Computed values

D019 MoCo3 (P63/mmc) was studied in PBEsol+DMFT, where its electronic heat capacity coefficient γ equals 16.508 mJ/(mol K²). Within PBEsol+DMFT, orthorhombic Co$_{2}$RuInC (Cmmm, #65) is found to have an electronic heat capacity coefficient γ of 18.315 mJ/(mol K²). tetragonal Ni$_{2}$CaAs$_{2}$ (P4/nmm, #129) was studied in PBEsol+DMFT, where its electronic heat capacity coefficient γ equals 8.855 mJ/(mol K²). Experimentally, Ni2CaAs2 (I4/mmm) has a Sommerfeld coefficient of 9.3 mJ/(mol K²) (from 2 to 10 K, from the heat capacity, on a single crystal). monoclinic Nb$_{2}$La$_{5}$O$_{12}$ (C2/m, #12) (+1.5% uniaxial strain along [100]) was studied in PBEsol+DMFT, where its electronic heat capacity coefficient γ equals 6.40 mJ/(mol K²).